Formula; Space group; System; measured; Theory; Result
beta-ZrSi; Cmcm; -; -; OFR2; average DOS within approximately ±0.2 eV of the Fermi level 0.280 states/eV per atom
MgPd6Cu2; P4_2/mnm; -; -; r2SCAN meta-GGA; "plasma energy ħω_p 4.48 eV; square root of the mean-square Fermi velocity 4.07 ×10⁵ m/s; ρλ 12.0 ×10⁻¹⁶ Ω m²; ωp,min 4.44 eV; maximum plasma frequency 4.57 eV; ρλ along the most favorable axis 10.5 ×10⁻¹⁶ Ω m²"
Ni2O(SO4); C2/m; for T = 300 K; -; r²SCAN+U; "intragrain lattice thermal conductivity along a for a grain size of 100 nm 1.4 W/mK; κL ∥ b (within one 100 nm grain) 2.0 W/mK; c-axis κph within one 100 nm crystallite 0.97 W/mK"
Na3Ce2TiSe6; C2/m; -; -; r²SCAN+rVV10; "conduction-band effective mass at 4° from [10−1] 1.3 m_e; conduction-band effective mass at 4° from [101] 1.9 m_e; electron effective mass along b 2.2 m_e"
Cs3Cu2I5; Pnma; -; -; r2SCAN meta-GGA; ΔHf -1.18 eV atom⁻¹
Cs2AgPdBr5; P4/mmm; -; -; r²SCAN+rVV10; ΔHf -1.18 eV atom⁻¹
hexagonal close-packed Ti (0001); -; -; work function 4.6 eV ((0001) face); r2SCAN meta-GGA; electron work function 4.53 eV
SbP4O12; P-1; -; -; r2SCAN meta-GGA; "elastic constant C44 31.3 GPa; elastic constant C55 29.1 GPa; elastic constant C66 10.2 GPa; elastic constant C14 8.5 GPa; elastic constant C15 -0.2 GPa; elastic constant C16 3.1 GPa"
La2Ti2SiO9; C2/m; Ti monovacancy, at (x, y, z) = (0, 0.24, 0), Wyckoff 4g; -; r²SCAN with HSE06 band edges; "(-4/-3) charge transition level above the VBM 1.65 eV; (-4/-3) charge transition level below the CBM 2.61 eV"
CsCl-type RuAl; -; -; bulk modulus 208 GPa (polycrystal, experimental column of Table 8); BEEF-vdW; compression modulus 200 GPa
orthorhombic Mo5TeO16; -; -; Mo5TeO16 (P21/c): volume 13.43 Å³/atom (diffraction); r2SCAN meta-GGA; average volume per atom 13.6 A^3/atom
Ba3NpF10; Cmcm; -; -; r2SCAN meta-GGA; theoretical Eg 1.80 eV
Ta2WMoAs4; Amm2; -; -; PET-OMat-S (machine-learned potential); lowest optical phonon frequency at Γ (imaginary shown as negative) 81.01 cm⁻¹
RbKCl2F2; Cmcm; -; -; r²SCAN+rVV10; ΔHf -2.06 eV atom⁻¹
Mg2HgS3; Fdd2; F on S's site, site 16b at 0.01 0.08 0.88, in the growth that favours it most; -; r²SCAN with HSE06 band edges; defect formation energy at mid-gap 0.76 eV
ZrAgSn; F-43m; -; -; PET-OMat-S (machine-learned potential); average volume per atom 23.1 A^3/atom